r²SCAN+rVV10 predicts that NaAlI4 [Pnma] has a ΔEf of -1.01 eV/atom.
r²SCAN+rVV10 gives Th3P4-type Th3As4 a G of 58 GPa and a Young's modulus of 146 GPa.
PBEsol+DMFT gives BaIrRhO6 [P312] ([0001] axis strained uniaxially by -1%) a largest screened d-shell local moment in the paramagnetic phase of 0.000 μB, a max. d-shell μ_inst of 1.277 μB and a m*/m_band of 1.013.
r²SCAN+SOC predicts that free holes in RbAuF6 [R-3] (remark: The holes are so heavy that they may hop rather than move in bands, which the calculation assumes) has a Seebeck coefficient (1e+18 cm⁻³ doping, 900 K) of 856 uV/K, a Seebeck coefficient (1e+19 cm⁻³ doping, 900 K) of 657 uV/K, a Seebeck coefficient (1e+20 cm⁻³ doping, 900 K) of 458 uV/K and a Seebeck coefficient (1e+21 cm⁻³ doping, 900 K) of 256 uV/K.
PET-MAD-S 1.6 (machine-learned potential) gives CaYC4 [Cmmm] ([001] axis strained uniaxially by +2%) (remark: without LO-TO splitting) a top zone-centre optical mode of 1840 1/cm.
DFT-r2SCAN gives NaSr3BiO6 [R-3c] a mean phonon frequency ⟨ω⟩ for Na atoms of 210 1/cm, a mean phonon frequency ⟨ω⟩ for Sr atoms of 138 1/cm, a mean phonon frequency ⟨ω⟩ for Bi atoms of 166 1/cm and a mean phonon frequency ⟨ω⟩ for O atoms of 352 1/cm.
DFT-r2SCAN gives Ni6GeTe2 [I4mm] a mean Bader atomic volume of nickel of 11.4 Å^3, a mean Bader atomic volume of germanium of 12.9 Å^3 and a mean Bader atomic volume of tellurium of 24.2 Å^3.
DFT-r2SCAN predicts that Ba2CrNpS6 [C2/m] has an electron density-of-states effective mass of 1.5 m₀, an effective density of states in the conduction band at 300 K of 4.7e+19 cm^-3, an energy separation to the next conduction band of the same spin of 0.11 eV, a mh of 2.0 m₀, a hole density-of-states effective mass of 2.1 m₀ and an effective valence band density of states (300 K) of 7.9e+19 cm^-3.
r²SCAN+rVV10 predicts that zinc-blende SiC has a net magnetization of 0.00 μ_B/atom.
r²SCAN+rVV10 gives C12H11BrN2O2 [P-1] a nearest-neighbour H–N distance of 1.02 Å, a nearest-neighbour C–H distance of 1.08 Å, a nearest-neighbour C–N distance of 1.16 Å, a nearest-neighbour C–O distance of 1.23 Å, a nearest-neighbour C–C distance of 1.38 Å and a nearest-neighbour C–Br distance of 1.90 Å.
DFT-r2SCAN gives SrCu6Sb2 [P4/mmm] a C11 of 141 GPa, a C12 of 18.4 GPa, a C13 of 48.9 GPa, a C33 of 99.1 GPa, a C44 of 25.6 GPa and a C66 of 4.0 GPa.
SevenNet-0 (machine-learned potential) predicts that SrB2PtO6 [R-3] has a bulk modulus of 106 GPa.
r²SCAN+rVV10 gives C10H13BrN2O4 [P21] a number of 2p electrons per carbon atom in filled states of 2.7, a band center ε_2p − E_VBM of occupied C states of -4.94 eV, a number of 1s electrons per hydrogen atom in filled states of 0.6, a band center ε_1s − E_VBM of occupied H states of -5.66 eV, a number of 2p electrons per oxygen atom in filled states of 4.4 and a band center ε_2p − E_VBM of occupied O states of -3.69 eV.
r²SCAN, from the Fermi surface gives rock-salt VN [Fm-3m] a mean plasma energy ħω_p of 5.29 eV. Experiment gives VN (Fm-3m) a plasma energy of 6.4 eV (film, 300 nm, spectroscopic ellipsometry).
DFT-r2SCAN predicts that TiNbPtAl [Pmmm] has a density of states at the Fermi level of 0.64 per eV per atom.
r²SCAN shifted to the HSE06 gap gives ε-VO(PO4) [Cc] a lowest photon energy with direct absorption coefficient α_dir ≥ 1 μm⁻¹ of 3.43 eV, a calculated absorption edge offset above Eg of 0.12 eV, a lowest photon energy with direct absorption coefficient α_dir ≥ 10 μm⁻¹ of 3.71 eV, a direct absorption coefficient at 589 nm of 0.00 per μm and a limiting efficiency of a 0.5-micrometre-thick solar cell based on the direct absorption spectrum of 1.6 %.
r²SCAN shifted to the HSE06 gap gives Sr2Cu2HfS5 [C2/m] a calculated absorption edge offset above Eg of 0.28 eV, a lowest photon energy with direct absorption coefficient α_dir ≥ 10 μm⁻¹ of 2.96 eV, a direct absorption coefficient at 589 nm of 3.6 per μm and a limiting efficiency of a 0.5-micrometre-thick solar cell based on the direct absorption spectrum of 22.5 %.
HSE06+SOC gives Ba2In2O5 [P4/mmm] an intrinsic conductivity normalised by the relaxation time τ at 900 K of 0.00097 ×10¹⁸ per Ω m s.
DFT-r2SCAN predicts that Co2Ni3 [I4/mmm] has a mean formation energy of a set of vacancies of 1.73 eV.
DFT-r2SCAN predicts that SrHfZn4 [P6/mmm] has an interband ε2 at 0.5 eV of 19, an interband ε2 at 0.75 eV of 27, an interband ε2 at 1 eV of 18, an interband ε2 at 1.25 eV of 15, an interband ε2 at 1.5 eV of 18 and an interband ε2 at 2 eV of 18.
r²SCAN+rVV10 predicts that a (311)-oriented Mg7Tl5 surface [C2/m] has a surface energy σ of 0.61 J m-2.
DFT-r2SCAN gives Zr2Au2In [P4/mbm] a ΔEf of -0.57 eV/atom.
r²SCAN+rVV10 predicts that Li2PuCl8 [C2/m] has an E_above_hull of 84 meV atom⁻¹, a cohesive energy of the solid of 3.29 eV/atom, a ρ_calc of 2.91 g/cm3 and a formation energy per atom including spin-orbit coupling of -1.718 eV/atom.
PBEsol+DMFT gives SrMnAs [P4/nmm] (at 4.5 GPa) a largest screened d-shell local moment in the paramagnetic phase of 2.326 μB and a max. d-shell μ_inst of 2.830 μB.